Simulation summary

* ZnAlInSe₄ in I-4, #82: PET-OMAD-S (machine-learned potential) mean linear thermal expansion coefficient at 300 K 10.62 10⁻⁶/K, mean Grüneisen parameter at 300 K 0.748, heat capacity at constant pressure at 300 K 164.92 J/(mol K), entropy at 298.15 K 256.62 J/(mol K)
* AlB2-type NbB₂ in P6/mmm, #191: PET-OMAD-S (machine-learned potential) mean linear thermal expansion coefficient at 300 K 6.179 10⁻⁶/K, mean Grüneisen parameter at 300 K 1.530, heat capacity at constant pressure at 300 K 50.43 J/(mol K), entropy at 298.15 K 40.98 J/(mol K); vs measured: linear thermal expansion coefficient = 8 10⁻⁶/K, heat capacity = 48 J/(mol K) (hexagonal), standard entropy = 37.7 J/(mol K) (298 K)
* Y2MgB6 in R-3m: PBEsol mean linear thermal expansion coefficient at 300 K 7.013 10⁻⁶/K, mean Grüneisen parameter at 300 K 1.302, heat capacity at constant pressure at 300 K 160.47 J/(mol K), entropy at 298.15 K 130.86 J/(mol K)
* Sc₂ZnCd in Fm-3m, #225: PBEsol mean linear thermal expansion coefficient at 300 K 12.18 10⁻⁶/K, mean Grüneisen parameter at 300 K 1.410, heat capacity at constant pressure at 300 K 99.68 J/(mol K), entropy at 298.15 K 153.08 J/(mol K)
* rocksalt MgS: PBEsol mean linear thermal expansion coefficient at 300 K 14.89 10⁻⁶/K, mean Grüneisen parameter at 300 K 1.643, heat capacity at constant pressure at 300 K 45.98 J/(mol K), entropy at 298.15 K 50.50 J/(mol K); vs measured: linear thermal expansion coefficient = 14.6 10⁻⁶/K (cubic), heat capacity = 45.6 J/(mol K) (298.15 K, evaluated compilation), standard entropy = 50.3 J/(mol K) (niningerite, 298.15 K)
* zincblende GaAs in F-43m, #216, 2 GPa: PET-OMAD-S (machine-learned potential) mean linear thermal expansion coefficient at 300 K 5.093 10⁻⁶/K, mean Grüneisen parameter at 300 K 0.642, heat capacity at constant pressure at 300 K 46.58 J/(mol K), entropy at 298.15 K 66.74 J/(mol K); vs measured: GaAs (F-43m) at ambient pressure: linear thermal expansion coefficient = 6 10⁻⁶/K (approximate), Grüneisen parameter = 0.72 (298 K); GaAs (zincblende, F-43m) at ambient pressure: heat capacity = 50.6 J/(mol K) (300 K), standard entropy = 64.2 J/(mol K) (298.15 K)
* SrCa in P4/mmm, #123: PET-OMAD-S (machine-learned potential) mean linear thermal expansion coefficient at 300 K 23.30 10⁻⁶/K, mean Grüneisen parameter at 300 K 1.132, heat capacity at constant pressure at 300 K 50.22 J/(mol K), entropy at 298.15 K 95.32 J/(mol K)
* rocksalt SrSe: PBEsol mean linear thermal expansion coefficient at 300 K 14.46 10⁻⁶/K, mean Grüneisen parameter at 300 K 1.460, heat capacity at constant pressure at 300 K 49.42 J/(mol K), entropy at 298.15 K 81.42 J/(mol K)
* MgO in Fm-3m: PET-OMAD-S (machine-learned potential) mean linear thermal expansion coefficient at 300 K 10.89 10⁻⁶/K, mean Grüneisen parameter at 300 K 1.597, heat capacity at constant pressure at 300 K 37.90 J/(mol K), entropy at 298.15 K 27.76 J/(mol K); vs measured: linear thermal expansion coefficient = 13 10⁻⁶/K (periclase), Grüneisen parameter = 1.54 (NaCl structure, from thermal data), heat capacity = 37.2 J/(mol K) (298 K, microcrystal), standard entropy = 27 J/(mol K) (298.15 K, evaluated compilation)
* B1 ZrC, 16 GPa: PET-OMAD-S (machine-learned potential) mean linear thermal expansion coefficient at 300 K 4.848 10⁻⁶/K, mean Grüneisen parameter at 300 K 1.604, heat capacity at constant pressure at 300 K 36.56 J/(mol K), entropy at 298.15 K 31.08 J/(mol K); vs measured: ZrC (Fm-3m) at ambient pressure: heat capacity = 9.13 cal/(mol K) (298.15 K), standard entropy = 7.96 cal/(mol K) (single crystal, 298.15 K); ZrC (face-centred cubic, Fm-3m) at ambient pressure: linear thermal expansion coefficient = 6.7 10⁻⁶/K (293 to 873 K)
* B2 CaPd: LDA mean linear thermal expansion coefficient at 300 K 17.02 10⁻⁶/K, mean Grüneisen parameter at 300 K 1.809, heat capacity at constant pressure at 300 K 49.84 J/(mol K), entropy at 298.15 K 82.32 J/(mol K)
* L12 TaIr₃ in Pm-3m, #221: PET-OMAD-S (machine-learned potential) mean linear thermal expansion coefficient at 300 K 5.964 10⁻⁶/K, mean Grüneisen parameter at 300 K 2.131, heat capacity at constant pressure at 300 K 96.64 J/(mol K), entropy at 298.15 K 137.84 J/(mol K)
* B₄SbP₃ in P-43m, #215: PET-OMAD-S (machine-learned potential) mean linear thermal expansion coefficient at 300 K 3.490 10⁻⁶/K, mean Grüneisen parameter at 300 K 0.709, heat capacity at constant pressure at 300 K 129.60 J/(mol K), entropy at 298.15 K 106.64 J/(mol K)